First-principles data

1. rock-salt ZnO: PET-MAD-S 1.6 (machine-learned potential) cell volume per atom 9.7 Å³ per atom [experiment: ZnO (P63mc): volume 11.90 Å³/atom (293 K, diffraction)]
2. HoCo₄B₄ in P4₂/nmc: r2SCAN cell volume per atom 9.5 Å³ per atom
3. CaPt₃Al₅ in Cmcm: r2SCAN cell volume per atom 18.3 Å³ per atom
4. Na₂Mn(SO₄)₂ in C2/c: r2SCAN+U cell volume per atom 12.2 Å³ per atom
5. CoCd3Zn4Sn8Sb16 in I-4: r2SCAN+rVV10 cell volume per atom 32.0 Å³ per atom
6. Zr(SeO3)2 in P21/c: r2SCAN cell volume per atom 15.9 Å³ per atom
7. CaCoGa₆ in P4/mmm: PBEsol cell volume per atom 17.6 Å³ per atom
8. CaPt5Sb2 in Immm: r2SCAN cell volume per atom 19.6 Å³ per atom
9. YCuSi₂ in Cmcm: r2SCAN+rVV10 cell volume per atom 16.7 Å³ per atom
10. SrB2PtO6 in R-3, -2.4% biaxial strain in the (0001) plane: LDA cell volume per atom 10.9 Å³ per atom
11. Sc₃P in Cmcm: r2SCAN cell volume per atom 20.5 Å³ per atom
12. MoCo₂B₄ in Immm: PBEsol cell volume per atom 8.0 Å³ per atom [experiment: volume 8.34 Å³/atom (diffraction)]
13. ordered BaZr₀.₈₇₅Ti₀.₁₂₅O₃ in Pm3̄m: r2SCAN0 cell volume per atom 14.4 Å³ per atom
14. Ti11Co4In9 in Cmmm: r2SCAN cell volume per atom 17.2 Å³ per atom
15. TiO₂ in P3₁21: r2SCAN cell volume per atom 18.0 Å³ per atom [experiment: TiO2 (P42/mnm): volume 10.41 Å³/atom (diffraction)]
16. Ta₃WB₃ in R3m, pressure: 6 GPa: PBEsol cell volume per atom 12.4 Å³ per atom